Simulation summary

Compound  Symmetry  System  Method  Result  expt.
Cs2AuF  Cmcm  -  DD-r²SCANH  calculated smallest direct gap 1.120 eV  -
3R-MoS2  R3m  +2% uniaxial strain along [0001]  TASK  calculated smallest direct gap 1.919 eV  -
NaCdPO4  I-4  biaxially strained by -1.5% in the (100) plane  HLE16  calculated smallest direct gap 5.304 eV  -
C10H8BrN3O2  P21/m  +1% biaxial strain in the (001) plane  rVV10  calculated smallest direct gap 2.217 eV  -
Rb2Si2Se5  C2/c  biaxially strained by -3.6% in the (001) plane  evGW0@r²SCAN  calculated smallest direct gap 4.354 eV  -
Li2TiN2  P-3m1  -  GW (G0W0 from r²SCAN)  calculated smallest direct gap 2.627 eV  -
CsLiS  P-6m2  -  LDA  calculated smallest direct gap 2.243 eV  -
Cu2CdSiS2Se2  Fmm2  at 2 gigapascals  PBEsol+D3  calculated smallest direct gap 1.027 eV  -
CsNaOsO4  I-4  cell parameters taken from RbNaOsO4  DD-r²SCANH  calculated smallest direct gap 4.845 eV  -
HfIn2F8  C2/m  -  HSE06  calculated smallest direct gap 4.648 eV; hole mass (harmonic mean over directions) 1.484 m_e  -
PbZn4SSe4  I-4m2  -  evGW0@r²SCAN  calculated smallest direct gap 2.195 eV  -
Be2Pb2SSe3  P3m1  -  HSE06  calculated smallest direct gap 1.315 eV  -
MgCd2ZnSe4  Pm  at 1 gigapascals  TASK  calculated smallest direct gap 2.707 eV  -
GeSi7  P-43m  -1.2% uniaxial strain along [111]  HSE06  calculated smallest direct gap 0.875 eV  -
Cd3SbI3  Pm  -  BLYP  calculated smallest direct gap 0.540 eV  -
Mg2GeSe4  I-42m  -  HSE06  calculated smallest direct gap 3.253 eV  Mg2GeSe4 (orthorhombic, Pnma): band gap = 2.02 eV (single crystal)
Pb2SSe  C2/m  biaxially strained by -2% in the (001) plane  TASK  calculated smallest direct gap 1.215 eV  unstrained PbS0.5Se0.5 (alloy, Fm-3m): band gap = 0.33 eV (300 K)
SrCa4CdTe6  C2/m  -  PBEsol  calculated smallest direct gap 1.403 eV  -
NaCaAsO4  I-4  -  HSE12s  calculated smallest direct gap 6.125 eV  -
Cd2SnSiAs4  I-4  -  HSE06  calculated smallest direct gap 0.829 eV; hole mass (harmonic mean over directions) 0.140 m_e  -
NaLi2Sb (110)  Fm-3m  thickness t = 21.5 Å  HSE06  calculated smallest direct gap 1.385 eV  -
Be3Zn5S8  P3m1  -  TASK  calculated smallest direct gap 4.427 eV  -
CaBi2ZrO6  R3  at 8 gigapascals  RS-DDH  calculated smallest direct gap 4.587 eV; median energy of the optical transitions 7.903 eV  -
ScInAl2O6  Cm  -  LDA  calculated smallest direct gap 3.256 eV  -